Compound & Space group & System & experiment & Theory & Remark & Result \\
\hline
TiTaCo₂ & P4/mmm & (110) facet, d_slab = 6.0 Å & - & DFT (PBEsol) & - & work function Φ 4.38 eV \\
Y5ZrRu6 & Immm & - & - & DFT (r2SCAN) & - & bulk elastic modulus 129 GPa \\
Sr₈AuN₄ & R-3m & (01-12) facet, outermost layer 2 Sr, subsurface AuN₂ and, on the other side, outermost layer 2 Sr, subsurface 2 N & - & r2SCAN+rVV10 & - & average surface energy 0.55 J/m^2; mean surface stress (fxx + fyy)/2 (tension positive) 0.8 N/m \\
TlLuS₂ & R-3m & - & - & DFT (r2SCAN) & - & bulk modulus divided by modulus of rigidity 1.70; longitudinal acoustic velocity 3.57 km/s; sound velocity vT (shear mode) 2.05 km/s; vm 2.28 km/s; Debye temperature 232 K; glass limit of κ_lat 0.50 W/m-K \\
SrLa₂Ta₂N₆ & I4/mmm & - & - & DFT (r2SCAN) & - & Fröhlich α (holes) 1.58; h⁺ polaron binding energy 96 meV; hole polaron effective mass 1.4 m₀; average longitudinal optical (LO) phonon energy 63 meV \\
β-Cu₂HgI₄ & I-42m & - & volume 32.45 Å³/atom (diffraction) & DFT (r2SCAN) & - & average volume per atom 33.4 Å³/atom \\
AgIn$_{2}$SbTe$_{2}$ & Cmc2$_{1}$, #36 & Dy incorporated on the Ag sublattice, at the defect's most favorable μ limit & - & r2SCAN+rVV10 with HSE06 band edges & further charges may be stable & formation energy at the VBM for charge state +2 1.40 eV; formation energy at the VBM for charge state +1 1.84 eV; formation energy at the VBM for charge state 0 2.12 eV \\
Zr₂PtAuAl₂ & P-6m2 & - & - & DFT (r2SCAN) & - & bulk elastic modulus 145 GPa \\
La₂Pd₁₅Au₂ & R-3m & - & - & DFT (r2SCAN) & - & formation energy per atom -0.38 eV atom⁻¹ \\
YInWO6 & P42nm & electrons & - & r2SCAN+SOC & - & peak thermoelectric power factor per relaxation time at room temperature 10 ×10¹⁰ W/(m K² s); peak thermoelectric power factor per relaxation time at 600 K 16 ×10¹⁰ W/(m K² s); peak thermoelectric power factor per relaxation time at 900 K 17 ×10¹⁰ W/(m K² s) \\
Ti3NiAl2O & Fd-3m & - & - & DFT (r2SCAN) & - & RMS Fermi speed 0.17 ×10⁶ m/s; logarithmic average phonon frequency ω_log 28 meV; coupling-weighted RMS phonon energy 32 meV; EPC constant λ × second moment of the phonon energy ⟨ω²⟩ 410 meV²; median phonon energy weighted by α²F(ω)/ω 25 meV; phonon cutoff energy 60 meV \\
t-LaNbO₄ & - & F on the O site (F_O) & - & hybrid DFT (HSE06) & - & donor level (+1/0) above Ev 4.21 eV; donor level (+1/0) below Ec 1.56 eV \\
Zr₂Cu & I4/mmm & - & - & DFT (r2SCAN) & - & percent change in lattice parameter a per 1% change in volume 0.33; percentage lattice strain Δc/c at 1% volume dilatation 0.35 \\
ZrCo₄Si₂ & P4₂/mnm & - & - & DFT (r2SCAN) & - & DOS at EF 0.71 per eV per atom \\
Ti3TaNi2 & P4/mmm & - & - & DFT (r2SCAN) & - & Ni quadrupolar coupling magnitude 6.29 MHz; maximum nickel nuclear quadrupole resonance (NQR) frequency 3.14 MHz \\
Rb₂SiSe₂S & C2/m & - & - & r2SCAN+SOC & - & r2SCAN gap with SOC 2.87 eV \\
VGe₂ on a c-BN(001) substrate & - & - & - & r2SCAN with HSE06 band edges & this method failed its lab check & φBn 3.10 eV; φBp 2.68 eV \\
SrMg₂InSn & I4mm & - & - & DFT (r2SCAN) & - & shortest In–Sn distance 2.84 angstrom; shortest Mg–In distance 2.92 angstrom; shortest Sr–Sn distance 3.60 angstrom \\
CuHPO₄ & R-3 & (10-11) facet, outermost layer Cu, subsurface HO₄ & - & DFT (r2SCAN) & - & magnetization integrated within the sphere around each topmost Cu atom 0.64 μB \\
LaAuGe & P-6m2 & - & - & DFT (r2SCAN) & - & average interband dielectric loss factor ε″ over the 800–2500 nm band 24 \\
Si-Al-Ca-O glass (cation ratio Si:Al:Ca = 57:36:7) & - & - & - & r2SCAN+rVV10 & a learned potential made the glass & density ρ 2.492 g/cc; Young modulus 81.428 GPa; average cation coordination 4.226; avg. bond length 1.757 angstrom; ΔEf -3.057 eV atom⁻¹ \\
ErFe4Al8 & I4/mmm & - & - & DFT (r2SCAN) & - & main component Vzz of the EFG tensor at Fe -2.20 ×10²¹ V/m²; EFG asymmetry (Fe) 0.18 \\
CsIn(HPO₄)₂ & P-1 & - & - & hybrid DFT (HSE06) & - & calculated bandgap energy 6.08 eV \\
Ag₂HgSnSe₂S₂ & Fmm2 & - & - & r2SCAN+rVV10 & - & partial DOS of Ag 4d states at EF per eV and Ag atom 0.002; partial DOS of Hg 5d states at EF per eV and Hg atom 0.00; partial DOS of Sn 5s states at EF per eV and Sn atom 0.00; partial DOS of Sn 5p states at EF per eV and Sn atom 0.00; partial DOS of Se 4p states at EF per eV and Se atom 0.006; partial DOS of S 3p states at EF per eV and S atom 0.002 \\
GaAs/Al0.4375Ga0.5625As on In0.125Al0.875As(001) & - & - & - & HSE06+SOC & - & band offset CBM(second layer) − CBM(first layer) 0.362 eV; band offset VBM(first layer) − VBM(second layer) 0.264 eV; calculated bandgap of the first layer 1.138 eV; calculated bandgap of the second layer 1.764 eV \\
AgGaSO₅ & C2/c & using the AgInSO₅ cell parameters & - & DFT (PBEsol) & - & lowest Γ-point phonon frequency excluding acoustic modes (imaginary reported as negative) -71.53 cm^-1 \\
SrBiCuOSe₂ & P2₁/m & electrons as charge carriers & - & HSE06+SOC & - & thermopower S with 1e+18 carriers/cm³ at 900 K -636 μV K⁻¹; thermopower S with 1e+19 carriers/cm³ at 900 K -440 μV K⁻¹; thermopower S with 1e+20 carriers/cm³ at 900 K -241 μV K⁻¹; thermopower S with 1e+21 carriers/cm³ at 900 K -52 μV K⁻¹ \\
HfTi₂Sn & Cmcm & - & - & DFT (r2SCAN) & - & N(EF) including spin-orbit coupling 0.37 per eV per atom \\
InSnSe & I4/mmm & - & - & r2SCAN+rVV10 & - & unscreened intraband plasma energy 5.57 eV; lowest unscreened intraband plasma energy over electric-field directions 4.12 eV; energy of the lowest plasmon mode 14.42 eV; −ε′/ε″ (633 nm) 0.10; solar absorptance of an opaque sample 38 %; daylight transmittance of a 10 nm film 22 % \\
Ni₃AgCoCuSn₂ & Pm & - & - & hybrid DFT (HSE06) & - & D(E) averaged from about 0.4 eV below to about 0.4 eV above EF 0.346 states/eV per atom; spin polarisation in the vicinity of the Fermi level -9.06 %; maximum local spin moment 1.937 μB \\
Ti₈Al₂CN₅ & P-3m1 & - & - & DFT (LDA) & - & D(E) averaged from about 0.4 eV below to about 0.4 eV above EF 0.355 states/eV per atom \\
SrLaZn4 & Imm2 & - & - & DFT (r2SCAN) & - & imaginary part of the interband dielectric function at 0.5 eV 87; imaginary part of the interband dielectric function at 0.75 eV 63; imaginary part of the interband dielectric function at 1 eV 39; imaginary part of the interband dielectric function at 1.25 eV 32; imaginary part of the interband dielectric function at 1.5 eV 27; imaginary part of the interband dielectric function at 2 eV 15 \\